First-principles data

Ti2RuRh (P4/mmm) by r2SCAN -> G-modulus 73.6 GPa, Young's modulus 199 GPa, Poisson ratio 0.35, D_calc 8.55 g/cm^3, K 218 GPa, universal elastic anisotropy index 0.13
FeSi-type CoSi by r2SCAN -> G-modulus 132 GPa, Young's modulus 337 GPa, Poisson ratio 0.27, D_calc 6.86 g/cm^3, K 247 GPa, universal elastic anisotropy index 0.00 [observed: density = 6.6 g/cm³ (cubic), bulk modulus = 207 GPa]
Sr2Pd3P3 (Immm) by r2SCAN -> G-modulus 48.5 GPa, Young's modulus 125 GPa, Poisson ratio 0.29, D_calc 6.37 g/cm^3, K 98.4 GPa, universal elastic anisotropy index 0.09
Ta2W3Sb2 (I4/mmm) by r2SCAN -> G-modulus 39 GPa, Young's modulus 103 GPa
Sr4Sn11MoO16 (P1) by r2SCAN -> G-modulus 18 GPa, Young's modulus 46 GPa
CaNi4Zn (P-6m2) by r2SCAN -> G-modulus 62.6 GPa, Young's modulus 161 GPa, Poisson ratio 0.29, D_calc 6.79 g/cm^3, K 123 GPa, universal elastic anisotropy index 0.10
MgNi2SbO6 (R3) by r²SCAN+U -> G-modulus 34.4 GPa, Young's modulus 96.8 GPa, Poisson ratio 0.41, D_calc 5.79 g/cm^3, K 175 GPa, universal elastic anisotropy index 15
cubic FeGe by r2SCAN -> G-modulus 66 GPa, Young's modulus 164 GPa
Zn5SeS4 (I-4m2) by r2SCAN -> G-modulus 34.5 GPa, Young's modulus 89.8 GPa, Poisson ratio 0.30, D_calc 4.40 g/cm^3, K 75.7 GPa, universal elastic anisotropy index 0.87
Ba8Bi10O27 (R-3) by r2SCAN -> G-modulus 45.5 GPa, Young's modulus 119 GPa, Poisson ratio 0.31, D_calc 8.02 g/cm^3, K 102 GPa
WAl2C2 (P-6m2) by r2SCAN -> G-modulus 114 GPa, Young's modulus 288 GPa
FeB-type YPt by r2SCAN -> G-modulus 35 GPa, Young's modulus 95 GPa